At the hybrid DFT (HSE06) level, sodium lanthanum titanate [R32, no. 155] shows a calculated band gap of 3.6 eV.

At the r2SCAN+rVV10 level, Pd<sub>4</sub>Zr<sub>3</sub>As<sub>4</sub> [I-42m, no. 121] shows a calculated band gap of 0.6 eV.

At the DD-RSH-CAM with spin-orbit coupling level, 3R-silver gallium oxide shows a calculated excess of the least direct gap over the band gap by DD-RSH-CAM of 1.47 eV.

At the DFT (r2SCAN) level, LaIrC [P213] shows a volume of 17 Å³/atom.

At the DFT (r2SCAN) level, ordered MoS<sub>0.5</sub>Se<sub>0.75</sub>Te<sub>0.75</sub> [Pm, no. 6] (remark: doubtful: it includes the strain energy of another functional's geometry) shows an energy of formation of -0.5 eV/atom.

According to r2SCAN+U, MnSiF6 [Pnn2] (remark: the magnetic order is undecided) has a net moment of 0.6 μB/atom.

At the DFT (PBE) level, AuMg [P4/nmm, no. 129] shows a calculated band gap of 0.0 eV.

According to DFT (PBEsol), cadmium telluride (+0.5% equibiaxial strain in (001)) has a mean lattice thermal conductivity at 300 K of 6.437 W/(m K), a lattice thermal conductivity across the c axis at 300 K of 6.423 W/(m K), a lattice thermal conductivity along the c axis at 300 K of 6.467 W/(m K) and a mean lattice thermal conductivity at 300 K with a single isotope of each element of 6.593 W/(m K). As measured, unstrained CdTe (F-43m) has a thermal conductivity of 7.5 W/(m K) (300 K) and a thermal conductivity of 5.9 W/(m K) (300 K). As measured, unstrained CdTe (sphalerite, F-43m) has a thermal conductivity of 5.85 W/(m K) (300 K).

At the DFT (PBEsol) level, barium [Im-3m, no. 229] (remark: doubtful) shows a volume of 58 Å³/atom. Measurements on it find a volume of 62.50 Å³/atom (5 K, diffraction).

At the DFT (r2SCAN) level, TcLi [P-6m2, no. 187] shows a bulk modulus of 125 GPa.

According to optB86b-vdW, SnHgF<sub>8</sub> [P-1, no. 2] has a volume of 14 Å³/atom.

According to r2SCAN, under hydrostatic pressure, Ba3Cu2S2F4 [Cmmm] has a bulk modulus under hydrostatic pressure of 47 GPa.

At the DFT-LDA level, ordered In<sub>0.5</sub>Ga<sub>0.5</sub>Se [P-6m2, no. 187] shows a calculated band gap of 0.3 eV.

At the DFT (r2SCAN) level, niobium dioxyfluoride [P4/mmm, no. 123] shows a calculated band gap of 1.4 eV. Experiment gives NbO2F (ReO3 type, Pm-3m) an optical gap of 3.1 eV (diffuse reflectance).

At the DFT-LDA level, a sheet of chromium ditelluride shows a work function of 5.1 eV.

According to DFT (r2SCAN), ReTiBa<sub>4</sub>O<sub>8</sub> [Cmmm, no. 65] has an energy of formation of -2.9 eV/atom.